Values from experiment

composition & method & volume of the conventional unit cell \\
\hline
CeBPd3 (Pm-3m, 5 atoms per cell, diffraction) & experiment & 74.35 Å³, or 14.87 Å³ per atom \\
CaMg3C4O12 (R32, hexagonal axes, Z = 3, diffraction) & experiment & 611.6 Å³, or 10.19 Å³ per atom \\